Computed values

Compound & Symmetry & System & Method & Remark & Result & experimental value \\
\hline
cesium hexachlororuthenate(IV) & No. 225 & (110) slab, slab thickness = 7.2 Å & HISS & - & calculated E$_{g}$ 2.81 eV & - \\
CuAu5 & P4/mmm & - & DFT-r2SCAN & - & bulk modulus B 155 GPa & - \\
Sr$_{2}$MnHfO$_{6}$ & No. 87 & at a temperature of 600 K & r2SCAN+U & - & lattice thermal conductivity 2.3 W/(m·K); lattice thermal conductivity without isotope scattering 2.3 W/(m·K); κ$_{L}$ at 100 nm grain size 2.3 W/(m·K); lattice heat diffusivity 0.74 mm²/s; C$_{V}$/V 3.16 MJ/(m³ K); heat-capacity-weighted relative anharmonic linewidth (% of phonon frequency) 6.2 & - \\
BaMnWO$_{6}$ & No. 149 & +2% [11-20] uniaxial strain & DFT-r2SCAN & - & lowest zone-center optical phonon frequency (negative if imaginary) 66.74 cm-1 & - \\
FeCuGa$_{2}$ & No. 123 & - & PBEsol+SOC & - & density of states within about 0.2 eV of the Fermi energy 0.547 states/eV per atom; maximum site-projected spin moment 1.458 Bohr magnetons; largest magnitude of the atomic orbital moment μ$_{L}$ 0.067 Bohr magnetons & - \\
ordered Sn$_{0.5}$Ge$_{0.5}$P & No. 122 & - & DFT-PBEsol & - & lowest zone-center optical phonon frequency (negative if imaginary) 54.29 cm-1 & - \\
RbScS$_{2}$ & - & (11-20) thin film, thickness ~10 Å, K replacing the outermost Rb atoms & HISS & - & electron affinity 2.13 eV & - \\
EuPdIn & P-62m & - & DFT-r2SCAN & - & elastic shear modulus 26.4 GPa; Young's modulus 70.2 GPa; Poisson's ratio σ 0.33; theoretical density 8.77 g cm⁻³; modulus of hydrostatic compression 68.0 GPa; Ranganathan–Ostoja-Starzewski anisotropy index 0.54 & - \\
single-layer Bi$_{2}$Se$_{3}$/Sn(100) interface & - & - & r2SCAN+rVV10 with HSE06 band edges & this method failed a lab check: a barrier's change between two contacts, against spectra & Schottky barrier Φ$_{p}$ 1.699 eV & - \\
Li2HgSBr2 & Cmc21 & - & HSE06+D3 & - & formation enthalpy -1.20 eV/atom & - \\
Ti6NbPd5 & Immm & - & DFT-r2SCAN & - & resistivity–mean free path product along the worst axis 19.2 ×10⁻¹⁶ Ω m² & - \\
SnBiTe$_{3}$ & No. 148 & - & PBEsol+D3(BJ) & - & formation enthalpy -0.13 eV/atom & - \\
21R-silicon carbide & No. 160 & - & DFT-r2SCAN & - & calculated E$_{g}$ (direct) 3.37 eV & SiC (3C, F-43m): smallest direct gap 6.0 eV (298 K) \\
CaPd$_{3}$B & No. 99 & +4.5% [001]/[110] shear strain & HSE12s & - & calculated E$_{g}$ 0.00 eV & - \\
Nb$_{2}$RuIr$_{3}$ & No. 65 & - & DFT-r2SCAN & - & bulk modulus B 302 GPa & - \\
Ca$_{5}$Si$_{2}$N$_{6}$ & No. 15 & negative charge carriers (e⁻) & r2SCAN + SOC & - & peak thermoelectric power factor per relaxation time at 300 K 7.2 ×10¹⁰ W/(m K² s); peak thermoelectric power factor per relaxation time at 600 K 19 ×10¹⁰ W/(m K² s); peak thermoelectric power factor per relaxation time at 900 K 27 ×10¹⁰ W/(m K² s) & - \\
Sc2WO6 & P2/c & - & r2SCANh & - & volume 11.2 Å³/atom & - \\
B2 NiMn & - & - & PET-OMat-S (machine-learned potential) & - & volume 12.4 Å³/atom & volume 13.23 Å³/atom (diffraction) \\
HoNiGe$_{2}$(010) & No. 63 & Ge termination above Ho & DFT-r2SCAN & - & E$_{surf}$ 1.54 J/m² & - \\
Tm$_{2}$Te$_{4}$O$_{11}$ & No. 15 & - & DFT-r2SCAN & - & shortest Te–O distance 1.84 angstrom; shortest Tm–O distance 2.20 angstrom & - \\
Zr4Co3Ge & Pm & - & DFT-r2SCAN & - & average net Bader charge per Zr atom 1.38 e; average net Bader charge per Co atom -1.36 e; average net Bader charge per Ge atom -1.46 e & - \\
Y$_{3}$CuSiS$_{7}$ & No. 173 & Cu vacancy defect & DD-RSH-CAM & further charges may be stable & (-1/+1) thermodynamic transition level above the valence band edge 0.59 eV; (-1/+1) thermodynamic transition level below the conduction band edge 2.53 eV & - \\
cesium perrhenate(101) & No. 62 & O termination above O, Re, O, ReO$_{2}$, 2 O and Cs & DFT-r2SCAN & - & displacement of surface oxygen atoms away from the middle of the slab -0.18 angstrom & - \\
Ta2Ga & I4/mcm & - & DFT-r2SCAN & - & formation enthalpy -0.31 eV/atom & - \\
C5H3ClCuNS & P21/c & - & r2SCAN+rVV10 & - & formation enthalpy -0.02 eV/atom & - \\
TaNiS$_{5}$ & No. 63 & - & r2SCAN+rVV10 & - & interband ε$_{2}$ at 0.5 eV 25; interband ε$_{2}$ at 0.75 eV 25; interband ε$_{2}$ at 1 eV 22; interband ε$_{2}$ at 1.25 eV 13; interband ε$_{2}$ at 1.5 eV 13; interband ε$_{2}$ at 2 eV 13 & - \\
CsY(BH4)4 & I41/a & - & DFT-r2SCAN & - & energy above hull (E$_{hull}$) 0.0 meV/atom; E$_{coh}$ 3.42 eV/atom; theoretical density 1.75 g cm⁻³ & - \\
PbTiO3 & R-3 & - & r2SCAN+U+rVV10 & - & magnetic moment 0.00 μB/atom & - \\
Fm-3m SrF2(110) on Fm-3m PbS(110), fit 4 & - & - & r2SCAN+rVV10 & - & ideal work of separation 0.590 J/m²; shortest distance across the interface 2.79 angstrom; interfacial dipole energy -0.980 eV & - \\
Ba2LuFeO6 & Fm-3m & - & r2SCAN+U & - & F$_{vib}$ including zero-point energy at 50 K 54 meV/atom; F$_{vib}$ including zero-point energy at 100 K 52 meV/atom; F$_{vib}$ including zero-point energy at 200 K 41 meV/atom; F$_{vib}$ including zero-point energy at 298 K 21 meV/atom; F$_{vib}$ including zero-point energy at 600 K -78 meV/atom; F$_{vib}$ including zero-point energy at 1000 K -267 meV/atom & - \\
scheelite-type AgTcO4 & I41/a & - & DFT-r2SCAN & - & silver 4d occupation number per atom 9.8; barycentre of the filled part of the Ag 4d band referenced to the valence band edge E$_{v}$ -0.97 eV; technetium 4d occupation number per atom 4.2; barycentre of the filled part of the Tc 4d band referenced to the valence band edge E$_{v}$ -5.44 eV; oxygen 2p occupation number per atom 4.7; barycentre of the filled part of the O 2p band referenced to the valence band edge E$_{v}$ -3.26 eV & - \\
BPSe$_{4}$ & No. 82 & positive charge carriers (holes) & r2SCAN + SOC & - & peak thermoelectric power factor per relaxation time at 300 K 11 ×10¹⁰ W/(m K² s); peak thermoelectric power factor per relaxation time at 600 K 28 ×10¹⁰ W/(m K² s); peak thermoelectric power factor per relaxation time at 900 K 41 ×10¹⁰ W/(m K² s) & - \\